Calculated properties

Calculations on GdMoO4Cl (C2/m) with r2SCAN+U yield a thermal-conductivity-weighted median phonon mean free path Λ_50 at room temperature (Boltzmann transport, r2SCAN with Hubbard U) of 14.7 nm, a relative weight of four-phonon processes in the scattering of heat-conducting phonons at room temperature (r2SCAN+U Boltzmann transport) of 21.9 % and an increase in κ_L for isotopically pure versus natural material at room temperature in r2SCAN+U of 0.51 %.
With r2SCAN+rVV10, we obtain for the (010) facet of AgAlTeS (Cc) (Ag-terminated, with Te beneath) a directionally averaged tensile surface stress of 0.7 N/m.
Calculations on V9Ga2Sn (Pmmm) with r2SCAN yield a Sn 5s PDOS per atom integrated over occupied states of 1.3, a centre of gravity of the occupied Sn 5s states with respect to the Fermi energy of -8.73 eV, a Sn 5p PDOS per atom integrated over occupied states of 3.2 and a centre of gravity of the occupied Sn 5p states with respect to the Fermi energy of -3.51 eV.
Calculations on Ag5SeF2 (Cm) with r2SCAN yield a density of states at the Fermi level of 0.20 per eV per atom.
Calculations on EuCuScS3 (Cmcm) with r2SCAN yield a net spin moment of 0.00 μB per atom.
Calculations on Rb2CaEuBi2 (P-4m2) with r2SCAN+rVV10 yield an electron effective mass for density of states calculations of 0.31 m_0, a CB effective density of states at room temperature of 4.4e+18 cm⁻³, an energy offset of the next same-spin conduction band of 0.61 eV and a valence-band separation E_v1 − E_v2 within the VBM spin channel of 0.00 eV.
With r2SCAN, we obtain for RbVI3 (P63/mmc) (remark: not the ground state) a m_e* of 1.94 m_0.
With optB86b-vdW, we obtain for Ti2PtCuAl2 (P-6m2) a calculated band gap E_g of 0.00 eV.
Calculations on ZnGaAlTe4 (I-4) with r2SCAN+rVV10 and r2SCAN yield an elastic constant C16 of 0.2 GPa.
With r2SCAN, we obtain for Mg6SiO8 (Fm-3m) (for T = 600 K) a cutoff frequency for 50% of the phonon heat transport in 100 nm grains of 158 1/cm and a cutoff frequency for 90% of the phonon heat transport in 100 nm grains of 430 1/cm.
Calculations on CuZnV2O7 (C2) with r2SCAN and HSE06 yield a ν of the strongest IR band of 675 1/cm, an intensity of the strongest IR band of 3005 km/mol, an infrared intensity sum of 10977 km/mol and a maximum polar LO phonon wavenumber of 1011 1/cm.
With GW (G0W0 from r2SCAN), we obtain for BaTi2O5 (Pnma) a calculated band gap E_g of 5.02 eV. Experimentally, BaTi2O5 (C2) has a band gap of 3.4 eV (single crystal, optical absorption edge).
With r2SCAN+rVV10, we obtain for Ni3PdSb3 (Pmn21) a density of 9.12 g/cm³, a formation energy with respect to competing phases of 20 meV atom⁻¹, a cohesive energy of 4.21 eV per atom and a DOS at the Fermi level of 0.48 per eV per atom.
Calculations on holes in AgGaTeSe (Cc) with r2SCAN + spin-orbit coupling (remark: The undoped crystal's own electrons and holes change the coefficient by 10 μV/K or more up to 10¹⁸ per cm³ at 900 K, and the second set's often at heavier doping and lower temperature too. Those values hang on the gap, and on giving electrons and holes the same relaxation time. r2SCAN usually makes a gap too narrow. HSE06 gives these bands a gap of 1.20 eV) yield a 300 K Seebeck coefficient when doped to 1e+18 carriers per cubic centimeter of 378 uV/K, a 300 K Seebeck coefficient when doped to 1e+19 carriers per cubic centimeter of 201 uV/K, a 300 K Seebeck coefficient when doped to 1e+20 carriers per cubic centimeter of 98 uV/K and a 300 K Seebeck coefficient when doped to 1e+21 carriers per cubic centimeter of 49 uV/K.
With r2SCAN+rVV10, we obtain for C19H20INO3 (P1) an E_hull of 180 meV atom⁻¹, a cohesive energy of 4.91 eV per atom, a density of 1.70 g/cm³ and an energy of formation including the spin-orbit interaction of -0.179 eV per atom.
Calculations on Sc2ON (C2/c) with r2SCAN yield an elastic constant C44 of 140 GPa, an elastic constant C55 of 139 GPa, an elastic constant C66 of 161 GPa, an elastic constant C15 of -2.8 GPa, an elastic constant C25 of 0.4 GPa and an elastic constant C35 of -3.1 GPa.
With r2SCAN, we obtain for ZrTi3Se6 (R-3) a density of states at the Fermi level of 0.43 per eV per atom.
Calculations on Ca2CuAlO5 (Ima2) with r2SCAN yield an elastic constant C11 of 199 GPa, an elastic constant C12 of 117 GPa, an elastic constant C13 of 93.4 GPa, an elastic constant C22 of 246 GPa, an elastic constant C23 of 90.6 GPa and an elastic constant C33 of 229 GPa.
With r2SCAN, we obtain for SrBi2B4O10 (P-1) an elastic constant C11 of 146 GPa, an elastic constant C12 of 26.5 GPa, an elastic constant C13 of 53.4 GPa, an elastic constant C22 of 71.7 GPa, an elastic constant C23 of 32.9 GPa and an elastic constant C33 of 155 GPa.
Calculations on a F_S center in Zn4P6N12S (I-43m) (chemical potentials set by the host's decomposition products) with r2SCAN with HSE06 band edges (remark: further charges may be stable) yield a formation energy with the Fermi level at midgap of 1.99 eV.
With r2SCAN, we obtain for CaB2C14 (Cmmm) a fraction of the positive contribution to thermal expansion canceled by modes with negative Grüneisen parameters at room temperature (r2SCAN) of 11 % and a mean linear thermal expansion coefficient at room temperature within the full quasi-harmonic approximation (r2SCAN) of 4.5 ppm/K.
With r2SCAN+U, we obtain for YCoO3 (Pnma) a vibrational contribution to the free energy at 50 K of 71 meV atom⁻¹, a vibrational contribution to the free energy at 100 K of 70 meV atom⁻¹, a vibrational contribution to the free energy at 200 K of 64 meV atom⁻¹, a vibrational contribution to the free energy at 298 K of 50 meV atom⁻¹, a vibrational contribution to the free energy at 600 K of -26 meV atom⁻¹ and a vibrational contribution to the free energy at 1000 K of -182 meV atom⁻¹.
Calculations on VPd2Pt (P4/mmm) with PBEsol+DMFT yield a maximum PM-phase persistent d-shell moment of 1.471 μ_B, a max. instantaneous d moment of 2.297 μ_B and a mass enhancement m*/m of 2.287.
With r2SCAN, we obtain for PbAl3(BO3)4 (R32) a V/N of 9.2 Å^3/atom.